Measurements on MgS (Fm-3m) find a volume of 17.61 Å³/atom (diffraction). With r2SCAN+rVV10, we obtain for B3 magnesium monosulfide a volume of 22.5 A^3/atom.

Calculations on tetragonal Pt₂HoSi₂ in P4/nmm with r²SCAN yield a volume of 17.0 A^3/atom.

Calculations on monoclinic Sn₂InCa₈ in C2/m with r²SCAN yield a volume of 33.5 A^3/atom.

As measured, unstrained CuInS2 (I-42d) has a volume of 21.22 Å³/atom (diffraction). With r²SCAN, we obtain for CuAu-ordered CuInS2 in P-4m2 (-1% uniaxial strain along [110]) a volume of 21.2 A^3/atom.

Calculations on tetragonal BaZnCm₂S₅ in I4/mcm with r²SCAN yield a volume of 23.0 A^3/atom.

Calculations on rhombohedral Ti₄ScS₈ in R3̄m with r²SCAN yield a volume of 19.0 A^3/atom.

Calculations on rhombohedral AlGa₂Y₄ in R3̄m with LDA yield a volume of 23.6 A^3/atom.

Calculations on monoclinic Tb₄TlTe₃ in P2/c with r2SCAN+rVV10 yield a volume of 29.5 A^3/atom.

With r²SCAN, we obtain for tetragonal Pd₆Sc₅Y in P4/mmm a volume of 18.4 A^3/atom.

With PET-OMat-S+D3(BJ) (machine-learned potential), we obtain for triclinic C₆H₈Al₂O₄ in P1̄ (at 4.5 GPa) a volume of 8.3 A^3/atom.

With PET-MAD-S 1.6 (machine-learned potential), we obtain for CsNa2F3 in Immm a volume of 17.2 A^3/atom.

Calculations on MnTiO4 in P42/m with r2SCAN+U yield a volume of 12.1 A^3/atom.

With HISS, we obtain for monoclinic PtCoZr₂Si₂ in C2/m a volume of 15.3 A^3/atom.

With r²SCAN, we obtain for Sr4Au3Al in Pmm2 a volume of 30.4 A^3/atom.

With r²SCAN, we obtain for orthorhombic AlSr₂SbO₅ in Pca2₁ a volume of 15.8 A^3/atom.

Experiment gives unstrained SnS (Pnma) a volume of 24.19 Å³/atom (diffraction). With PET-OMat-S (machine-learned potential), we obtain for alpha-stannous sulfide (+2% uniaxial strain along [001]) a volume of 25.8 A^3/atom.

With MS-B86bl, we obtain for TiIr2Ga in Fm-3m a volume of 14.4 A^3/atom.

Calculations on triclinic C₁₀H₆I₆N₂O₂ in P1̄ with SevenNet-0+D3(BJ) (machine-learned potential) (remark: doubtful: it relaxed to a cell whose proportions differ from the given one's by over 8%) yield a volume of 17.4 A^3/atom.

Measurements on N3H9WS4 (Pnma) find a volume of 12.89 Å³/atom (298 K, diffraction). With r2SCAN+rVV10, we obtain for orthorhombic N₃H₉WS₄ in Pnma a volume of 12.5 A^3/atom.

With r2SCAN+rVV10, we obtain for CuAuBr4 in C2/c a volume of 27.5 A^3/atom.

Calculations on tetragonal ZnMgSr in P4/nmm with HSE06 yield a volume of 29.0 A^3/atom.

Calculations on monoclinic Ti₄Ba₂O₉F₂ in C2/m with r²SCAN yield a volume of 12.7 A^3/atom.

Calculations on InAl3As4 in P3m1 with GFN1-xTB (tight binding) yield a volume of 22.7 A^3/atom.

With r2SCAN+U, we obtain for Sr7GdMn8Se8O48 in P1 a volume of 12.6 A^3/atom.